Calculated properties

With HSE06 hybrid DFT, we obtain for Zn3Cd4S5Te2 (R3m, no. 160) (at p = 1.5 GPa) a theoretical lowest direct band-gap energy E_dir of 0.496 eV. Experiment gives Fe3O4 (Fd-3m) a volume of 10.56 Å³/atom (diffraction). Calculations on magnetite (Fe3O4) (Fd-3m, no. 227) with HSE06 hybrid DFT yield a V/N of 10.8 Å³ per atom. With r2SCAN meta-GGA, we obtain for a random alloy of MoxW1−xO3 (x = 0.25) (P2_1/c, no. 14) a V/N of 13.4 Å³ per atom. Calculations on WLi6N4 (P4_2/nmc, no. 137) with r2SCAN meta-GGA yield a static dielectric constant κ of 9.2. In the lab, NdFeO3 (Pnma) shows an optical gap of 2.06 eV (orthorhombic). Calculations on NdFeO3 (Pnma) with PBE+D3 (remark: 4f levels left out) yield a theoretical minimum direct energy gap of 0.60 eV. Calculations on SnAu8Sb6 (P-1, no. 2) with r2SCAN meta-GGA yield a V/N of 24.3 Å³ per atom. Calculations on Fe6HfGe6 (Immm, no. 71) with r2SCAN meta-GGA yield a Fermi-level DOS projected onto Hf 5d orbitals (per eV per Hf atom) of 0.73, a Fermi-level DOS projected onto Fe 3d orbitals (per eV per Fe atom) of 0.48, a Fermi-level DOS projected onto Ge 4s orbitals (per eV per Ge atom) of 0.031 and a Fermi-level DOS projected onto Ge 4p orbitals (per eV per Ge atom) of 0.16. Calculations on electrons in alpha-ZrNI with HSE06 + spin-orbit coupling yield a thermopower S with 1e+18 carriers/cm³ at 300 K of -474 μV K⁻¹, a thermopower S with 1e+19 carriers/cm³ at 300 K of -276 μV K⁻¹ and a thermopower S with 1e+20 carriers/cm³ at 300 K of -87 μV K⁻¹. Calculations on C6H8Cu2Mo3N6O10 (P-1) with r²SCAN+rVV10 shifted to the HSE06 gap yield a refractive index n at 20° from [100] (λ = 589 nm) of 2.01, a principal refractive index at 589 nm (axis inclined 8° to c) of 2.14 and a refractive index at 589 nm in a direction 25° from the b axis of 2.29. With r²SCAN+rVV10 with HSE06 band edges, we obtain for the point defect Te_i in ordered Mg0.75Hg0.25Te (P-43m, no. 215) (at the allowed chemical potentials that minimize its formation energy) a formation energy at the VBM for charge state -2 of 6.49 eV. Calculations on SrAg2Al (P63/mmc) with r2SCAN meta-GGA yield an imaginary part of the interband dielectric function at 3 eV of 2.9 and an imaginary part of the interband dielectric function at 5 eV of 3.8. Calculations on amorphous 54ZrO2–35SiO2–11HfO2 (mol%) with r²SCAN+rVV10 (remark: a learned potential made the glass; this method failed its lab check; its conductivities tend to be low) yield an Allen–Feldman thermal conductivity κ_AF at T = 600 K of 0.983 W m-1 K-1.